formula; symmetry; system; method; remark; result; experiment
orthorhombic CoYb₂BaO₅; Pnma; -; r2SCAN+U; -; volume per atom 13.4 A^3/atom; volume 13.40 Å³/atom (diffraction)
Ruddlesden-Popper SnBa₂O₄; -; -; r²SCAN; -; "rigidity modulus 56 GPa; Young's modulus 144 GPa"; -
hexagonal YTlSeS; P6₃mc; -; r2SCAN+rVV10; -; "mean Bader atomic volume of thallium 30.1 Å^3; mean Bader atomic volume of yttrium 14.8 Å^3; mean Bader atomic volume of selenium 33.0 Å^3; mean Bader atomic volume of sulfur 30.5 Å^3"; -
monoclinic EuGe₂I₆; C2/m; -; r2SCAN+U; -; average spin moment per Eu atom including induced moments 6.97 μB; -
rhombohedral Na₂MnC₂O₆; R3̄; -; r2SCAN+U; -; "hull distance 0.0 meV per atom; D_calc 3.05 g/cm3"; -
orthorhombic InTiSc; Cmcm; -; r²SCAN; -; "indium 5p occupation number per atom 2.7; centre of gravity of the occupied In 5p states with respect to the Fermi energy -2.14 eV"; -
monoclinic MoCa₂O₅; C2; -; r²SCAN; -; bulk elastic modulus 80 GPa; -
rhombohedral TiIn₃Y₃S₈; R3̄m; mobile electrons; HSE06+SOC; -; "Seebeck coefficient α for a doping density of 1e+18/cm³ at 300 K -414 μV/K; Seebeck coefficient α for a doping density of 1e+19/cm³ at 300 K -229 μV/K; Seebeck coefficient α for a doping density of 1e+20/cm³ at 300 K -93 μV/K; Seebeck coefficient α for a doping density of 1e+21/cm³ at 300 K -45 μV/K"; -
rhombohedral ReC₂O₂I₂; R3̄; -; r2SCAN+rVV10; -; bulk elastic modulus 10 GPa; -
tetragonal CdCu₂SiSe₄; I4̄2m; -; r²SCAN; -; formation enthalpy -0.47 eV atom⁻¹; -
monoclinic ThKF₅; C2/c; -; r²SCAN; -; formation enthalpy -4.08 eV atom⁻¹; -
trigonal TaSeS; P3̄m1; -; r2SCAN+rVV10; -; "Ta spin moment magnitude (with SOC) 0.25 μB; net spin magnetisation including spin-orbit coupling 0.55 μB per formula unit"; -
Sr2Ir3Ge5; Ibam; 193Ir Mössbauer spectrum; r²SCAN; -; mean isomer shift δ with respect to metallic iridium -0.08 mm/s; -
trigonal Bi₂ZrHf₃P₂; P3m1; -; r²SCAN; -; "rigidity modulus 68.8 GPa; Young's modulus 173 GPa; ν 0.26; D_calc 10.7 g/cm3; hydrostatic bulk modulus 118 GPa; universal anisotropy 0.61"; -
orthorhombic Mg₃PN; Pnma; -; r²SCAN; -; "11 component of the elastic stiffness tensor in Voigt notation 186 GPa; 12 component of the elastic stiffness tensor in Voigt notation 51.6 GPa; 13 component of the elastic stiffness tensor in Voigt notation 35.4 GPa; 22 component of the elastic stiffness tensor in Voigt notation 186 GPa; 23 component of the elastic stiffness tensor in Voigt notation 58.1 GPa; 33 component of the elastic stiffness tensor in Voigt notation 202 GPa"; -
Ca4SnS5; I4; holes; r2SCAN+SOC; -; "Seebeck coefficient α for a doping density of 1e+18/cm³ at 300 K 613 μV/K; Seebeck coefficient α for a doping density of 1e+19/cm³ at 300 K 414 μV/K; Seebeck coefficient α for a doping density of 1e+20/cm³ at 300 K 215 μV/K; Seebeck coefficient α for a doping density of 1e+21/cm³ at 300 K 23 μV/K"; -
orthorhombic RbPO₃; Cmcm; -; r²SCAN; -; "principal EFG component V_zz at the Rb site -4.95 ×10²¹ V/m²; EFG asymmetry (Rb) 0.56; abs(C_Q) for Rb 16.0 MHz; position of the highest-frequency peak in the rubidium NQR spectrum 8.40 MHz; principal EFG component V_zz at the P site -9.17 ×10²¹ V/m²; EFG asymmetry (P) 0.54"; -
LiPaBr6; C2/m; -; r2SCAN+rVV10 shifted to the HSE06 gap; -; "optical absorption edge at 1 μm⁻¹ (direct transitions only) 3.49 eV; calculated onset energy in excess of the band gap E_g 0.18 eV; optical absorption edge at 10 μm⁻¹ (direct transitions only) 3.68 eV; 589 nm absorption coefficient due to k-conserving transitions 0.00 per μm; ideal solar cell efficiency for a 0.5 μm thick absorber with direct absorption only 1.2 %"; -
orthorhombic V₂Mn₃O₈; -; -; r2SCAN+U; -; "Mn a-axis RMS displacement at 298 K 0.078 angstrom; root-mean-square displacement of manganese atoms along b at 298 K 0.092 angstrom; rms thermal displacement of Mn atoms parallel to c at 298 K 0.083 angstrom; V a-axis RMS displacement at 298 K 0.072 angstrom; root-mean-square displacement of vanadium atoms along b at 298 K 0.065 angstrom; rms thermal displacement of V atoms parallel to c at 298 K 0.067 angstrom"; -
triclinic BiBa₄As₃O₁₀; P1; -; HISS; -; calculated band gap E_g 3.89 eV; -
KMo3S3; P63/m; -; HSE06+SOC; -; "S_undoped(600 K) with DOS scattering -7 μV/K; S_undoped(900 K) with DOS scattering -4 μV/K"; -
Cd3Hg2Se5; I-4m2; +1% uniaxial strain along [100]; HSE06; -; calculated band gap E_g 0.70 eV; -
WAu5ZnPd; Fmm2; -; MACE-MPA-0 (machine-learned potential); -; volume per atom 17.1 A^3/atom; -
orthorhombic Sn₅In₂Mg; Imm2; -; r²SCAN; -; "principal EFG component V_zz at the Mg site 0.13 ×10²¹ V/m²; EFG asymmetry (Mg) 0.78; abs(C_Q) for Mg 0.626 MHz; position of the highest-frequency peak in the magnesium NQR spectrum 0.172 MHz"; -
hexagonal Co₃Sc₄B₄; P6/mmm; -; r²SCAN; -; calculated band gap E_g 0.00 eV; -
monoclinic RuCu₂Ba₂O₆; Cm; -; r2SCAN+U; -; formation enthalpy -1.76 eV atom⁻¹; -
rhombohedral InSiTe; R3̄m; N_Te; r2SCAN+rVV10 with HSE06 band edges; -; "(0/-1) charge transition level above the VBM 0.03 eV; (0/-1) charge transition level below the CBM 0.87 eV"; -
monoclinic Ga₂IrMg₈; C2/m; -; r²SCAN; -; "400–700 nm absorption cross section per volume of a sphere in water in the small-particle limit 12 μm²/μm³; 700–1350 nm absorption cross section per volume of a sphere in water in the small-particle limit 4.4 μm²/μm³"; -
tetragonal W₅Ta₂Ti; I4/mmm; neutral V_W (next to 8 W), supercell of 32 atoms; r2SCAN+SOC; -; electronic density of states near the Fermi level (within about 0.4 eV) 0.860 states/eV per atom; -
Ag5CuO2Te; P4/mmm; on the lattice of Na5CuO2Te; GGA-PBEsol; -; electronic density of states near the Fermi level (within about 0.2 eV) 0.281 states/eV per atom; -
monoclinic Ga₂AlAg₃O₆; C2/m; -; r2SCAN+D3(BJ); -; "direction-averaged optical dielectric constant 5.486; static refractive index n(0) averaged over directions 2.342"; -
monoclinic GaCl; C2/m; shear strain of +3.6% between the [100] and [010] directions; MACE-MPA-0+D3(BJ) (machine-learned potential); doubtful: it relaxed to a cell whose proportions differ from the given one's by over 8%; lowest optical phonon frequency at Γ (imaginary shown as negative) 74.68 cm-1; -